{"formula": "Cu2HgSnTe4", "sg": "I-4", "xc": "DFT-r2SCAN", "average volume per atom [Å^3/atom]": 30.2}
{"formula": "O'3-NaNiO2", "sg": "C2/m", "xc": "r²SCAN+U", "calculated minimum direct band gap [eV]": 1.03}
{"formula": "α-CsReO4", "xc": "DFT-r2SCAN", "magnetization M [μ_B/atom]": 0.00}
{"formula": "FeNi5", "sg": "P6_322", "xc": "DFT-r2SCAN", "density [g/cc]": 9.01, "cohesive energy of the solid [eV/atom]": 4.71, "DOS at E_F [per eV per atom]": 0.785}
{"formula": "Co4NiPt", "sg": "P2_1/m", "xc": "DFT-r2SCAN", "max. atomic moment [μB]": 2.06, "magnetization [T]": 1.45, "Fermi-level spin polarization magnitude [%]": 52, "energy advantage of parallel spin alignment over the best alternative arrangement [meV per magnetic atom]": 65}
{"formula": "D022 VAl3", "sg": "I4/mmm", "xc": "DFT-PBE", "average Fermi velocity [10⁵ m/s]": 2.146}
{"formula": "NaNO2", "sg": "Imm2", "case": "(010) biaxial strain, ε = -1%", "xc": "DFT-r2SCAN", "remark": "doubtful", "lattice constant a [Å]": 3.423, "shortest bond length from Na to its first coordination sphere [Å]": 2.420, "experiment": "NaNO2 (Imm2): a = 3.642, b = 5.375, c = 5.653 Å (diffraction, on the paper's own axes)"}
{"formula": "O1-LiTiS2", "case": "(11-20) biaxial strain, ε = +0.8%", "xc": "DFT-PBEsol", "electron-phonon coupling strength λ": 0.715, "electron mean free path at 300 K [nm]": 1.913}
{"formula": "Tb3W2B10", "sg": "P6/mmm", "xc": "DFT-PBE", "elastic shear modulus [GPa]": 184.7, "Young's modulus E [GPa]": 433}
{"formula": "CrP2O6", "sg": "C2", "xc": "r²SCAN+U", "density [g/cc]": 2.33, "energy relative to competing phases [meV per atom]": 90}
{"formula": "Ca2FeTiO6", "sg": "P21/c", "xc": "DFT-PBE", "calculated VBM–CBM gap [eV]": 0.00}
{"formula": "BiMnO3", "sg": "R3c", "case": "in the unit cell of BiNiO3", "xc": "vdW-DF-C09", "DOS near E_F (about ±0.2 eV) [states/eV per atom]": 0.356, "spin polarisation of the electronic states near the Fermi level [%]": -15.17, "maximum atom-resolved spin moment [μB]": 3.327, "experiment": "unstrained BiMnO3 (monoclinic perovskite, C2): ordered moment = 3.2 μB (for Mn, 20 K, neutron powder diffraction)"}